Values from experiment

Q: What volume of the conventional unit cell has been measured for GaAs (zincblende, F-43m, 8 atoms per cell, table headed low temperature)?
A: 180.6 Å³, or 22.58 Å³ per atom.

Task: give the experimental result for Al3U (ordered Cu3Au type, Pm-3m, 4 atoms per cell).
Answer: volume of the conventional unit cell 76.98 Å³, or 19.25 Å³ per atom

Q: What volume of the conventional unit cell has been measured for Ba2MnReO6 (ordered perovskite, Fm-3m, 40 atoms per cell, neutron powder diffraction)?
A: 544.5 Å³, or 13.61 Å³ per atom.

Q: What volume of the conventional unit cell has been measured for Ba17Er16Zn8Pt4O57 (I4/m, Z = 2, diffraction)?
A: 2962 Å³, or 14.52 Å³ per atom.